zinc blende ZnSe [F-43m], under biaxial strain of -1% in the (111) plane; PBEsol; lowest optical phonon at the zone centre (negative if imaginary): 213.7 cm⁻¹
Ta2NbCN2 [Amm2]; r2SCAN; lowest optical phonon at the zone centre (negative if imaginary): 166.1 cm⁻¹; electron-phonon coupling constant λ: 0.342; electrons' mean free path at 300 K: 8.608 nm
fluorite-type CoSi2 [Fm-3m], at 10 GPa; r2SCAN; lowest optical phonon at the zone centre (negative if imaginary): 371.9 cm⁻¹; electron-phonon coupling constant λ: 0.358; electrons' mean free path at 300 K: 12.55 nm
hcp elemental magnesium; CHGNet 0.3.0 (machine-learned potential); lowest optical phonon at the zone centre (negative if imaginary): 85.67 cm⁻¹
cubic trisodium antimonide; PET-OMAD-S (machine-learned potential); lowest optical phonon at the zone centre (negative if imaginary): 84.84 cm⁻¹
Re3Ga [Pm-3n]; PBEsol; lowest optical phonon at the zone centre (negative if imaginary): 59.16 cm⁻¹
anduoite (ruthenium diarsenide), external pressure of 2 GPa; PBEsol; lowest optical phonon at the zone centre (negative if imaginary): 129.8 cm⁻¹; mean lattice thermal conductivity at 300 K: 38.36 W/(m K); mean lattice thermal conductivity at 300 K with a single isotope of each element: 40.93 W/(m K) [measured: RuAs2 (Pnnm) at ambient pressure: thermal conductivity 16 W/(m K) (polycrystal, 295 K, laser flash)]
Ba4Sr [I4/m]; PET-MAD-S 1.6 (machine-learned potential); lowest optical phonon at the zone centre (negative if imaginary): 40.60 cm⁻¹
W2Ta [P-3m1]; PBE; lowest optical phonon at the zone centre (negative if imaginary): 148.6 cm⁻¹
TiAgCuAl [P4mm]; SevenNet-0 (machine-learned potential) (remark: doubtful: it relaxed to a cell whose proportions differ from the given one's by over 8%); lowest optical phonon at the zone centre (negative if imaginary): 124.2 cm⁻¹
W2Al3 [I4/mmm]; PET-OMAD-S (machine-learned potential); lowest optical phonon at the zone centre (negative if imaginary): 110.6 cm⁻¹
SrGaSnH [P3m1], +1.6% biaxial strain in the (0001) plane, other dimensions held; PBEsol; lowest optical phonon at the zone centre (negative if imaginary): 100.3 cm⁻¹
half-Heusler titanium cobalt antimonide, under biaxial strain of +1.2% in the (001) plane; PBEsol; lowest optical phonon at the zone centre (negative if imaginary): 226.1 cm⁻¹; mean lattice thermal conductivity at 300 K: 21.97 W/(m K); lattice thermal conductivity across the c axis at 300 K: 21.57 W/(m K); lattice thermal conductivity along the c axis at 300 K: 22.77 W/(m K); mean lattice thermal conductivity at 300 K with a single isotope of each element: 22.51 W/(m K) [measured: TiCoSb (half-Heusler, F-43m): thermal conductivity 25 W/(m K) (323 K, undoped); unstrained TiCoSb (F-43m): thermal conductivity 19 W/(m K) (polycrystal, 295 K)]
AlB2-type scandium diboride, under biaxial strain of -1.6% in the (10-10) plane; PBEsol; lowest optical phonon at the zone centre (negative if imaginary): 444.3 cm⁻¹; electron-phonon coupling constant λ: 0.294; electrons' mean free path at 300 K: 15.05 nm
TiRu3Al2 [P-3m1]; MACE-MPA-0 (machine-learned potential); lowest optical phonon at the zone centre (negative if imaginary): 159.6 cm⁻¹
Be [P63/mmc], at 5 GPa; PBE+D3; lowest optical phonon at the zone centre (negative if imaginary): 494.6 cm⁻¹
ordered GaP0.6As0.4 [Imm2]; GFN1-xTB (tight binding); lowest optical phonon at the zone centre (negative if imaginary): 59.65 cm⁻¹
NiCuAl2 [P4/mmm], lattice fixed to that of PtCuAl2; PBEsol; lowest optical phonon at the zone centre (negative if imaginary): 107.1 cm⁻¹
NbTa2C3 [P-3m1]; PBEsol; lowest optical phonon at the zone centre (negative if imaginary): 110.1 cm⁻¹; resistivity from phonons at 300 K (in the basal plane): 17.43 μΩ cm; resistivity from phonons at 300 K (along c): 17.41 μΩ cm; electron-phonon coupling constant λ: 0.761; electrons' mean free path at 300 K: 4.467 nm
AuAg2Sb [P3m1]; SevenNet-0 (machine-learned potential) (remark: doubtful: it relaxed to a cell whose proportions differ from the given one's by over 8%); lowest optical phonon at the zone centre (negative if imaginary): 33.10 cm⁻¹
LiBGeO4 [I-4]; PBEsol; lowest optical phonon at the zone centre (negative if imaginary): 230.9 cm⁻¹; mean lattice thermal conductivity at 300 K: 19.43 W/(m K); lattice thermal conductivity across the c axis at 300 K: 19.64 W/(m K); lattice thermal conductivity along the c axis at 300 K: 19.00 W/(m K); mean lattice thermal conductivity at 300 K with a single isotope of each element: 20.19 W/(m K)
TaNbCN [P3m1]; PBEsol; lowest optical phonon at the zone centre (negative if imaginary): 98.67 cm⁻¹
β-copper monochloride, under uniaxial strain of +0.8% in the [1-100] direction; PET-OMAD-S+D3(BJ) (machine-learned potential); lowest optical phonon at the zone centre (negative if imaginary): 18.66 cm⁻¹
carbon, 2D sheet, +1.5% uniaxial strain along the shortest lattice vector; LDA; lowest optical phonon at the zone centre (negative if imaginary): 894.9 cm⁻¹
BAlSb2 [P-4m2]; PBEsol; lowest optical phonon at the zone centre (negative if imaginary): 72.32 cm⁻¹
C11b tungsten silicide, under uniaxial strain of -3.6% in the [001] direction; PET-MAD-S 1.6 (machine-learned potential); lowest optical phonon at the zone centre (negative if imaginary): 269.2 cm⁻¹
ordered Ga0.5Al0.5N [R3m], external pressure of 1.5 GPa; PBEsol; lowest optical phonon at the zone centre (negative if imaginary): 175.1 cm⁻¹; mean lattice thermal conductivity at 300 K: 149.8 W/(m K); lattice thermal conductivity across the c axis at 300 K: 168.3 W/(m K); lattice thermal conductivity along the c axis at 300 K: 112.8 W/(m K); mean lattice thermal conductivity at 300 K with a single isotope of each element: 163.1 W/(m K)
Zr2RuC [P6_3/mmc]; PBEsol; lowest optical phonon at the zone centre (negative if imaginary): 54.68 cm⁻¹; resistivity from phonons at 300 K (in the basal plane): 77.97 μΩ cm; resistivity from phonons at 300 K (along c): 45.96 μΩ cm; electron-phonon coupling constant λ: 1.359; electrons' mean free path at 300 K: 2.089 nm
ordered Cd0.5Zn0.5S [P-4m2], +2.4% (001) biaxial strain, out-of-plane dimension fixed; PET-OMAD-S+D3(BJ) (machine-learned potential); lowest optical phonon at the zone centre (negative if imaginary): 72.37 cm⁻¹
TiPdSi [F-43m]; PBEsol; lowest optical phonon at the zone centre (negative if imaginary): 265.4 cm⁻¹; mean lattice thermal conductivity at 300 K: 31.91 W/(m K); mean lattice thermal conductivity at 300 K with a single isotope of each element: 34.65 W/(m K)
TaMoCO [P3m1]; PBEsol; lowest optical phonon at the zone centre (negative if imaginary): 145.4 cm⁻¹; resistivity from phonons at 300 K (in the basal plane): 49.42 μΩ cm; resistivity from phonons at 300 K (along c): 182.9 μΩ cm; electron-phonon coupling constant λ: 1.385; electrons' mean free path at 300 K: 1.887 nm
Nb2ZrCN2 [P3m1]; PET-OMat-S (machine-learned potential); lowest optical phonon at the zone centre (negative if imaginary): 111.2 cm⁻¹